| compound | space group | case | functional | remark | result | expt. |
|---|---|---|---|---|---|---|
| LiSmEu2O4 | Pnma | - | r²SCAN | - | distance to the convex hull 18 meV atom⁻¹; DOS(EF) 0.15 per eV per atom; band-structure Sommerfeld coefficient γ_band 2.80 mJ/(mol K²); density 7.66 g cm⁻³; net magnetic moment excluding Sm 4f moments 14 μB per formula unit | - |
| Rb2Gd4Cu4S9 | C2/m | - | r²SCAN | - | phonon entropy at 50 K 87 J/(mol K); phonon entropy at 100 K 249 J/(mol K); phonon entropy at 200 K 502 J/(mol K); phonon entropy at 298 K 673 J/(mol K); phonon entropy at 600 K 994 J/(mol K); phonon entropy at 1000 K 1233 J/(mol K) | - |
| Li4MgMnN4 | Pmmn | - | r2SCAN, harmonic | - | upper-to-lower edge frequency ratio of the lowest phonon band gap (r2SCAN, 1 if no gap) 1.06; zero-point energy (r2SCAN) 80.4 meV atom⁻¹; harmonic vibrational entropy at 298 K from r2SCAN 133 J/(mol K) | - |
| TbAuAl | Pnma | - | r²SCAN | 4f levels left out | distance to the convex hull 0.0 meV atom⁻¹; DOS(EF) 0.51 per eV per atom; band-structure Sommerfeld coefficient γ_band 3.60 mJ/(mol K²); density 10.19 g cm⁻³; E_form (SOC) -0.889 eV/atom | - |
| Eu2(CN2)Cl2 | C2/m | - | r²SCAN | - | constant-volume heat capacity (Cv, 50 K) 46.9 J/(mol K); constant-volume heat capacity (Cv, 100 K) 93.1 J/(mol K); constant-volume heat capacity (Cv, 200 K) 128.1 J/(mol K); constant-volume heat capacity (Cv, 298 K) 142.1 J/(mol K); constant-volume heat capacity (Cv, 600 K) 158.2 J/(mol K); constant-volume heat capacity (Cv, 1000 K) 166.6 J/(mol K) | - |
| ThCr2Si2-type BaPd2As2 | - | - | r2SCAN+DMFT at 600 K with a fixed double counting, paramagnetic | - | energy gap from paramagnetic DMFT 0.0 eV; DMFT mass enhancement 1.03; DMFT-calculated electronic heat capacity coefficient per f.u. 5.1 mJ/(mol K²); largest instantaneous local magnetic moment along one axis from DMFT 0.70 μB; largest screened local moment along one axis from paramagnetic DMFT 0.02 μB | band gap = 0 eV (a metal, no gap), Sommerfeld coefficient = 6.1 mJ/(mol K²) (by heat capacity, on single crystals) |
| ReRuIr4 | P2/m | - | PBEsol+DMFT | - | Sommerfeld parameter γ 10.770 mJ/(mol K²) | - |
| Mg6Se5S | C2/m | - | r²SCAN | - | phonon entropy at 50 K 28 J/(mol K); phonon entropy at 100 K 115 J/(mol K); phonon entropy at 200 K 271 J/(mol K); phonon entropy at 298 K 379 J/(mol K); phonon entropy at 600 K 582 J/(mol K); phonon entropy at 1000 K 733 J/(mol K) | - |
| BaSrTiNbO6 | F-43m | with the lattice vectors of BaSrZrNbO6 | PBEsol+DMFT | - | Sommerfeld parameter γ 11.01 mJ/(mol K²) | - |
| Ta7Cr | I4/mmm | - | PBEsol+DMFT | - | Sommerfeld parameter γ 25.208 mJ/(mol K²) | - |
| CsHgBr3 | Pm-3m | - | r2SCAN+rVV10 | - | distance to the convex hull 15 meV atom⁻¹; crystal binding energy relative to isolated atoms 2.36 eV/atom; DOS(EF) 0.14 per eV per atom; band-structure Sommerfeld coefficient γ_band 1.65 mJ/(mol K²); density 5.57 g cm⁻³; E_form (SOC) -1.166 eV/atom | - |
| MnGaGe | P4/nmm | - | r²SCAN | - | phonon entropy at 50 K 10.2 J/(mol K); phonon entropy at 100 K 36.0 J/(mol K); phonon entropy at 200 K 77.4 J/(mol K); phonon entropy at 298 K 105.0 J/(mol K); phonon entropy at 600 K 155.7 J/(mol K); phonon entropy at 1000 K 193.8 J/(mol K) | - |